We ran DFT-PBE on YbIF (P4/nmm, tetragonal) and found that its density ρ is 6.39 g/cm3 and its E_coh is 3.99 eV/atom. When Sc2Cd6SnC (R-3m) (wavelength: 600, thickness: 10) is calculated with DFT-PBEsol, the b* color value (+ yellow, − blue) is 2, the chroma is 2, the solar absorption efficiency of a flat surface is 17 %, the visible light transmittance of a film 10 nm thick is 19 %, the width of the spectral range with hyperbolic behavior is 0.00 eV and the difference in %R between polarizations (λ = 600 nm) is 3 points. When RbZrSF3 (Pmma, orthorhombic) is calculated with r2SCAN+rVV10, the volume per atom is 18.4 A^3/atom. When K2ZnO2 (orthorhombic, Ibam) is measured, the density is 3.36 g/cm³. We ran DFT-r2SCAN on K2ZnO2 (Cmc21, orthorhombic) and found that its density ρ is 2.32 g/cm3 and its E_coh is 3.15 eV/atom. We ran r2SCAN+rVV10 on Na3PaTe4 (Cmmm) and found that its theoretical direct gap E_g^dir is 0.95 eV. When Cr4OS5 (C2, monoclinic) is calculated with DFT-r2SCAN, the density ρ is 4.11 g/cm3 and the E_coh is 4.31 eV/atom. We ran r2SCAN+rVV10 on La3Ga (Pm-3m, cubic) and found that its ΔH_f is -0.32 eV/atom. We ran DFT-HSE06 on K2GdCuMo2O10 (P-1, triclinic) and found that its volume per atom is 15.6 A^3/atom. When La3Mg (Pm-3m) is calculated with DFT-r2SCAN, the shear modulus μ is 19 GPa and the Young's modulus (Y) is 47 GPa. When P on S's site in RbScS2 (R-3m) is calculated with the study of a defect (r2SCAN+rVV10, against HSE06's band edges, with one trapped carrier's self-interaction removed), the defect formation energy E_f (E_F at midgap, most favorable chemical potentials) is 1.28 eV, the photon energy at the emission maximum is 1.21 eV and the classical capture barrier height in the configuration coordinate diagram is 0.75 eV. Experiment gives LiBO2 (P21/c) an optical gap of 7.56 eV (vacuum-UV transmission cutoff). When LiBO2 (Iba2, orthorhombic) (no spin) is calculated with r2SCAN+rVV10, the theoretical direct gap E_g^dir is 6.09 eV. We ran DFT-r2SCAN on Ca4Cu3IrN4 (Cmmm, orthorhombic) and found that its ρ_ph(300 K) along the best-conducting direction (r2SCAN) is 2.55 μΩ·cm, its maximum-to-minimum directional resistivity ratio from the r²SCAN functional is 402.16, its phonon-limited resistivity at 77 K from the Ziman formula (r2SCAN) is 0.59 μΩ·cm, its phonon-limited (1/ρ)(dρ/dT) at room temperature from r2SCAN is 0.519 % per K, its r2SCAN Drude scattering time τ at room temperature is 68.7 fs and its plasma energy ħω_p (r2SCAN) is 3.07 eV. When a 2D form of ThTe2I2 (C2/m, monoclinic) (3 layers) is calculated with r2SCAN+D3(BJ), the cleavage energy E_cl is 0.23 J/m2. We ran the study of a defect (r2SCAN+rVV10, against HSE06's band edges) on P at the S position in NaYS2 (R-3m, rhombohedral) and found that its defect formation energy E_f (E_F at midgap, most favorable chemical potentials) is 1.24 eV, its acceptor-related emission peak energy is 1.45 eV and its classical capture barrier height in the configuration coordinate diagram is 1.07 eV. As measured, Ti (P63/mmc) has a work function of 4.3 eV. We ran DFT-r2SCAN on the (10-11) Ti surface (P6/mmm, hexagonal) and found that its workfunction is 4.00 eV. When LaRe2Si2 (Imma) is measured, the density is 10.42 g/cm³ (single crystal, X-ray density, X-ray diffraction). When LaRe2Si2 (Imma, orthorhombic) is calculated with DFT-r2SCAN, the density ρ is 10.17 g/cm3, the energy relative to the most stable decomposition products is -34 meV atom⁻¹, the E_coh is 6.26 eV/atom and the DOS at E_F is 0.31 per eV per atom. We ran DFT-PBE on CaGdAg2Ge2 (P3m1, trigonal) and found that its theoretical energy band gap is 0.00 eV. When CaMgB4 (P6/mmm) is calculated with r2SCAN, for the best-conducting or the mean polarisation (remark: above a zero of ε1 at 3.17 eV that is too damped to count), the lowest plasmon energy for the most conductive or the average polarisation is 17.90 eV. When EuAg (Pnma, orthorhombic) is calculated with DFT-PBE, the density ρ is 7.37 g/cm3, the energy relative to the most stable decomposition products is -27 meV atom⁻¹, the E_coh is 2.56 eV/atom and the DOS at E_F is 0.84 per eV per atom. We ran r2SCAN+rVV10 on CuFe2O2Cl4 (P42/m, tetragonal) and found that its theoretical direct gap E_g^dir is 1.13 eV. When KPdSn (P4/nmm) is calculated with DFT-r2SCAN, the volume per atom is 29.7 A^3/atom. When Ni2ZrSi2 (I4/mmm, tetragonal) is calculated with PET-OMAD-S (machine-learned potential), the elastic stiffness coefficient c44 is 89.98 GPa, the isotropic Poisson ratio (VRH) is 0.323, the longitudinal wave speed c_L in a polycrystal is 6.261 km s⁻¹, the polycrystalline transverse sound velocity is 3.199 km s⁻¹ and the Debye temperature derived from elastic moduli is 449.0 K. We ran DFT (LDA) on GaB3P4 (P-43m, cubic) (remark: doubtful: it includes the strain energy of another functional's geometry) and found that its formation energy referenced to the F-43m phases of BP and GaP is 208.6 meV atom⁻¹. When Mn3FeO7(OH) (Pm, monoclinic) is calculated with DFT-r2SCAN, the ΔH_f is -1.81 eV/atom.